fcc rhenium
functional: SevenNet-l3i5 (machine-learned potential)
mean atomic volume: 15.1 A^3/atom
lab value: Re (P63/mmc): volume = 14.71 Å³/atom (diffraction)

sodium manganese trichloride in R-3, No. 148
functional: r2SCAN meta-GGA
mean atomic volume: 23.2 A^3/atom
lab value: volume = 23.36 Å³/atom (diffraction)

TlGeSbO6 in P312, No. 149
functional: r2SCAN meta-GGA
mean atomic volume: 11.9 A^3/atom

Cs3BO3 in Cmcm, no spin
functional: DFT (PBE)
mean atomic volume: 26.6 A^3/atom

Ta3NbC4 in Cmmm
functional: DFT (PBE)
mean atomic volume: 11.2 A^3/atom

columbium in Im-3m, No. 229
functional: MACE-MPA-0 (machine-learned potential)
mean atomic volume: 18.2 A^3/atom
lab value: volume = 17.98 Å³/atom (diffraction)

rock-salt lead monotelluride in Fm-3m, No. 225, pressure: 3 GPa
functional: DFT (PBEsol)
mean atomic volume: 31.5 A^3/atom
lab value: PbTe (Fm-3m) at ambient pressure: volume = 33.36 Å³/atom (120 K, diffraction)

elpasolite Rb2NaFeF6
functional: r2SCAN+U
mean atomic volume: 15.1 A^3/atom
lab value: volume = 15.15 Å³/atom (293 K, diffraction)

SrCaSi2N4 in I-4, No. 82
functional: r2SCAN meta-GGA
mean atomic volume: 12.6 A^3/atom

dirubidium trisulfide in Cmc2_1, No. 36, (100) plane strained biaxially by -1%
functional: DFT (PBE)
mean atomic volume: 31.7 A^3/atom
lab value: unstrained Rb2S3 (Cmc21): volume = 30.28 Å³/atom (diffraction)

V2Ni3 in Immm, No. 71
functional: r2SCAN meta-GGA
mean atomic volume: 11.3 A^3/atom

LuAsO4 in Cmcm
functional: DFT (PBE)
mean atomic volume: 13.1 A^3/atom
lab value: LuAsO4 (I41/amd): volume = 12.53 Å³/atom (diffraction)

CuAlSeS in Pnma, No. 62
functional: DFT (PBE)
mean atomic volume: 23.4 A^3/atom

fluorite calcium difluoride, pressure: 5 GPa
functional: DFT-LDA
mean atomic volume: 12.1 A^3/atom
lab value: CaF2 (Fm-3m) at ambient pressure: volume = 13.59 Å³/atom (298 K, diffraction)

lead tungsten oxide in P2/c, No. 13
functional: r2SCAN+rVV10
mean atomic volume: 14.8 A^3/atom
lab value: PbWO4 (I41/a): volume = 15.04 Å³/atom (290 K, diffraction)

B2NP in P3m1, No. 156, (0001) plane strained biaxially by +1.5%
functional: GFN1-xTB (tight binding)
mean atomic volume: 9.2 A^3/atom

ThIrSb in Pnma, No. 62
functional: r2SCAN meta-GGA
mean atomic volume: 22.9 A^3/atom

Ag2Si2O5 in Pc, No. 7
functional: r2SCAN meta-GGA
mean atomic volume: 14.1 A^3/atom

griceite (lithium fluoride)
functional: DFT (PBE)
mean atomic volume: 8.3 A^3/atom
lab value: volume = 8.17 Å³/atom (diffraction)

KMgFeH7 in Cmme, No. 67
functional: DFT (PBE)
mean atomic volume: 9.9 A^3/atom

PNH3Br3 in P-1, No. 2
functional: r2SCAN+D4
mean atomic volume: 20.0 A^3/atom

BaNi3O4 in C2/c, No. 15
functional: r2SCAN+U
mean atomic volume: 12.7 A^3/atom

H2CdO2 in P-3m1, No. 164, (0001) plane strained biaxially by -1.6%
functional: PET-MAD-S 1.6+D3(BJ) (machine-learned potential)
mean atomic volume: 9.6 A^3/atom
lab value: unstrained H2CdO2 (Cm): volume = 9.85 Å³/atom (diffraction)

ScY2GaN4 in R-3m, No. 166
functional: DFT (PBEsol)
mean atomic volume: 12.3 A^3/atom

VMoSi in F-43m, No. 216
functional: PBE+rVV10L
mean atomic volume: 16.8 A^3/atom

RbInS2 in I4/mcm, No. 140
functional: r2SCAN meta-GGA
mean atomic volume: 27.8 A^3/atom
lab value: RbInS2 (C2/c): volume = 29.33 Å³/atom (diffraction)

Hf2TiC3 in P-3m1
functional: DFT (PBE)
mean atomic volume: 11.8 A^3/atom

Cs3Fe2Ti2O8 in P-4
functional: DFT (PBE)
mean atomic volume: 20.6 A^3/atom

Rb6Po2S in P-62m, No. 189
functional: r2SCAN+rVV10
mean atomic volume: 42.6 A^3/atom

(C6H4O2)(Cl2) in P-1
functional: r2SCAN+D4
mean atomic volume: 13.8 A^3/atom

wurtzite gallium mononitride in P6_3mc, No. 186, pressure: 9 GPa
functional: DFT (PBEsol)
mean atomic volume: 10.9 A^3/atom
lab value: GaN (P63mc) at ambient pressure: volume = 11.52 Å³/atom (diffraction)

Sc2TcH2 in I4/mmm, No. 139
functional: DFT (PBE)
mean atomic volume: 12.4 A^3/atom